Computed values

## Li3AgAl4Te8 (P-4), wavelength: 1550
at 1550 nm, r²SCAN carried to HSE06's gap by Miller's rule results
largest phase-matched effective d at 1550 nm: 0.00 pm/V
phase-matched d²/n³ at 1550 nm: 0.00 pm²/V²
powder's d at 1550 nm: 19.12 pm/V
largest d for like polarisations at 1550 nm: 26.12 pm/V

## KSe3Br (R3m)
DFT-PBEsol results
remark: doubtful
mean electronic relative permittivity: 5.651
long-wavelength refractive index (mean over directions): 2.377

## GaN:(Na–S)
VASP (PBE+U) results
level above the valence edge: 1.308 eV
barrier to hole capture: 0.530 eV
log10 of the hole capture coefficient: -9.96 cm³/s
luminescence energy: 1.57 eV

## rocksalt ZrC (Fm-3m), under biaxial strain of +2.25% in the (001) plane
BLYP results
calculated band gap: 0.0 eV

## Ba(N3)Cl (P2_1/m)
DFT-HSE06 results
calculated band gap: 5.3 eV

## Ca2N (R-3m), +1.5% biaxial strain in the (0001) plane
PET-OMAD-S (machine-learned potential) results
lowest optical phonon at the zone centre (negative if imaginary): 170.8 cm⁻¹

## InAl2As3 (P3m1), on the lattice of GaAl2As3
HSE06@PBE results
calculated band gap: 1.6 eV

## Pd2TeCl2 (C2/c)
r²SCAN+rVV10 results
formation energy: -0.6 eV/atom

## Zr10Sn6Sb (P-31m), no spin
DFT-r2SCAN results
density: 7.53 g/cm³
cohesive energy: 5.35 eV/atom
states at Fermi level: 0.48 per eV per atom

## Y2ScInN4 (Cm), -0.75% uniaxial strain along [100]
DFT-PBE results
mean electron effective mass: 0.38 m_e

## RePt (Pmma)
DFT-PBE results
lowest optical phonon at the zone centre (negative if imaginary): 73.61 cm⁻¹

## pyrite-type AuSb2
DFT (LDA) results
density of states within about 0.4 eV of the Fermi level: 0.404 states/eV per atom

## cubic TiC
DFT-r2SCAN results
volume: 10 Å³/atom
observed: volume 10.13 Å³/atom (diffraction)

## MgCrSi2 (P4/mmm)
DFT-r2SCAN results
density: 3.59 g/cm³
cohesive energy: 3.56 eV/atom
states at Fermi level: 0.21 per eV per atom

## NbSnS3Se (Cm), isolated sheet, N = 2 layers
rVV10 results
cleavage energy: 0.4 J/m2

## SiGe (Pmma), under biaxial strain of -1% in the (001) plane
DFT-PBEsol results
longitudinal speed of sound in a polycrystal: 6.370 km/s
transverse speed of sound in a polycrystal: 3.779 km/s
elastic Debye temperature: 451.5 K